{"compound": "NpPdSrSe3", "space_group": "P2_1/m, #11", "method": "r2SCAN+rVV10", "cohesive energy [eV per atom]": 4.84, "electronic DOS g(E_F) [per eV per atom]": 0.16, "unrenormalised electronic heat capacity coefficient [mJ/(mol K²)]": 2.22, "density [g/cm^3]": 7.16, "formation energy per atom including spin-orbit coupling [eV per atom]": -1.581}
{"compound": "La11Ni4Zn9", "space_group": "Cmmm", "method": "a learned potential, harmonic, on a structure that the potential relaxed and DFT didn't", "ω_upper/ω_lower of the lowest phonon gap (MLIP, 1 if none)": 1, "ZPE (MLIP) [meV per atom]": 18.1, "S_vib (298 K, MLIP) [J/(mol K)]": 1102}
{"compound": "CuCo5", "space_group": "Amm2, #38", "method": "r2SCAN", "energy above the convex hull [meV per atom]": 76, "cohesive energy [eV per atom]": 4.51, "electronic DOS g(E_F) [per eV per atom]": 0.68, "unrenormalised electronic heat capacity coefficient [mJ/(mol K²)]": 9.60, "density [g/cm^3]": 9.18}
{"compound": "Y4CuBi", "space_group": "P21/m", "method": "r2SCAN", "energy above the convex hull [meV per atom]": 63, "cohesive energy [eV per atom]": 4.18, "electronic DOS g(E_F) [per eV per atom]": 0.62, "unrenormalised electronic heat capacity coefficient [mJ/(mol K²)]": 8.70, "density [g/cm^3]": 6.12, "formation energy per atom including spin-orbit coupling [eV per atom]": -0.394}
{"compound": "Ni2La3B2N3", "space_group": "I4/mmm, #139", "system": "double counting: fixed, bands: pbesol, kelvin: 600", "method": "PBEsol+DMFT at 600 K with a fixed double counting, paramagnetic", "DMFT gap in the paramagnetic phase [eV]": 0.0, "DMFT mass enhancement": 1.09, "linear specific-heat coefficient γ (DMFT, per f.u.) [mJ/(mol K²)]": 9.1, "maximum persistent local moment μ_loc (one Cartesian component, paramagnetic DMFT) [μB]": 0.06, "highest DMFT-calculated instantaneous local moment along the quantization axis [μB]": 1.02, "measured": "Ni2La3B2N3 (I4/mmm): band gap = 0 eV (a metal, no gap), Sommerfeld coefficient = 26 mJ/(mol K²) (roughly, with some nitrogen vacancies, from the low-temperature heat capacity, on a polycrystal)"}
{"compound": "Ti3MgN4", "space_group": "Cmmm, #65", "method": "r2SCAN, harmonic", "r2SCAN first phonon gap ω_top/ω_bottom (no gap = 1)": 1, "r2SCAN ZPE [meV per atom]": 76.0, "harmonic vibrational entropy at 298 K from r2SCAN [J/(mol K)]": 112.8}
{"compound": "FeCSi", "space_group": "C2/m, #12", "system": "constrained to the FeBSi lattice", "method": "PBEsol+DMFT", "linear specific heat coefficient γ [mJ/(mol K²)]": 8.643}
{"compound": "Cd2OS", "space_group": "I-42d", "method": "r2SCAN", "vib. entropy (50 K) [J/(mol K)]": 22.0, "vib. entropy (100 K) [J/(mol K)]": 51.2, "vib. entropy (200 K) [J/(mol K)]": 97.6, "vib. entropy (298 K) [J/(mol K)]": 131.2, "vib. entropy (600 K) [J/(mol K)]": 196.8, "vib. entropy (1000 K) [J/(mol K)]": 246.8}